Calculated properties

Task: estimate the r2SCAN meta-GGA result for a neutral vacant nitrogen site in hexagonal Ca3N (P6_3/mcm) (supercell size: 24 atoms).
Answer: average DOS within approximately ±0.4 eV of the Fermi level 0.598 states/eV per atom

Experiment gives Nb2O5 (B, C2/c) a refractive index of 2.64 (at 632.8 nm).
Q: What does r2SCAN+rVV10 shifted to the HSE06 gap give for monoclinic Nb2O5 (P2_1/m)?
A: The n∞ is 2.21, the optical permittivity ε_opt is 4.88, the n at 589 nm is 2.27, the optical anisotropy Δn in the long-wavelength limit is 0.199, the optical birefringence at 589 nm is 0.209 and the Vd is 26.

Task: estimate the r2SCAN+rVV10 with HSE06 band edges result for the interface between Pd(111) and β-YF3-type YF3(111).
Answer: Ec − EF at the interface 4.87 eV

Q: What does HISS give for a (100)-oriented orthorhombic NiPt2Si3Ti3 surface (Imm2) (8.1 Å thick layer)?
A: The surface electron affinity is 4.0 eV.

Q: What does r2SCAN meta-GGA give for trigonal C2SiZr (P3m1) (at 5 gigapascals)?
A: The minimum optical phonon frequency ω_min at the Γ point (imaginary modes negative) is 175.4 cm^-1, the κl,avg (300 K) is 44.57 W/(m K), the κL (⊥ c, 300 K) is 52.42 W/(m K), the lattice thermal conductivity in the c direction at 300 K is 28.86 W/(m K) and the mean κ_lat of the monoisotopic crystal at T = 300 K is 47.59 W/(m K).

Q: What does r2SCAN with HSE06 band edges give for ZnO(10-10) contacted by Au3Zn (remark: this method failed its lab check)?
A: The Ec − EF at the interface is 0.25 eV and the EF − Ev at the interface is 2.25 eV.

Q: What does r2SCAN+rVV10 and r2SCAN give for cubic Al4AsSb3 (P-43m)?
A: The electron Fröhlich coupling constant is 0.105, the electron polaron binding energy is 4.5 meV, the polaron effective mass m*p (electron) is 0.19 m₀, the valence-band Fröhlich constant is 0.163, the hole polaron binding energy is 7.0 meV and the h⁺ polaron eff. mass is 0.44 m₀.

Q: What does DD-RSH-CAM give for sulfur-site bromine in monoclinic P2S6Zn2 (C2/m) (crystallographic position 8j, x/a = 0.25, y/b = 0.33, z/c = 0.25)?
A: The trap level Et − Ev (−/+) is 2.12 eV and the trap depth Ec − Et (−/+) is 1.59 eV.

Task: estimate the r2SCAN meta-GGA result for Ca3LaTl4 (R-3m).
Answer: D(EF) 0.63 per eV per atom

Q: What does r2SCAN meta-GGA give for MnRhAs (P-62m) (remark: without LO-TO splitting)?
A: The top zone-centre optical mode is 258 cm^-1.

Q: What does r2SCAN+U give for orthorhombic CrNaO8U2 (Cmmm)?
A: The magnetic polarization J is 0.23 T.

Task: estimate the r2SCAN meta-GGA result for GdSi2 on β-Ga2O3(100).
Answer: interfacial energy -5.54 J m-2

In experiments on AgIn2 (I4/mcm), the volume is 22.17 Å³/atom (diffraction).
Task: estimate the HSE12s result for AgIn2 (P63/mmc).
Answer: cell volume per atom 23 Å3/atom

Q: What does r2SCAN+rVV10 give for NbAsO5 (C2/c)?
A: The cell volume per atom is 11 Å3/atom.

Task: estimate the DFT (PBEsol) result for rock-salt MgSe (uniaxial [001] strain of +2.4%).
Answer: static relative permittivity 19

Q: What does DFT (PBEsol) give for ZnTiN2 (I-42d)?
A: The ΔHf is -1.0 eV per atom.